| formula | space group | system | theory | result | measured |
|---|---|---|---|---|---|
| MoPt2-type VPt2 | #71 | - | DFT-r2SCAN | bulk modulus 240 GPa | - |
| tetragonal Ce2CdO2Se2 | #137 | at 300 K | DFT-r2SCAN | v_median of heat carriers along the axis of smallest κ 1.9 km s⁻¹; median phonon scattering time for heat-carrying modes in the direction of poorest heat conduction 56 ps | - |
| monoclinic Cs2PuBr4Cl2 | #12 | - | r2SCAN+U | abs(C_Q) for Br 91.8 MHz; highest pure quadrupole resonance frequency of bromine 47.1 MHz; electric field gradient V_zz at Cl 5.56 ×10²¹ V/m²; electric field gradient asymmetry η at the chlorine nucleus 0.20; abs(C_Q) for Cl 11.0 MHz; highest pure quadrupole resonance frequency of chlorine 5.53 MHz | - |
| GdTaO4 | P2/c | +2% biaxial strain in the (001) plane | TASK | total magnetic moment per atom 1.17 μB per atom | unstrained GdTaO4 (C2/c): saturation moment per atom 1.147 μB (powder, saturating magnetisation at 2 K and 9 T) |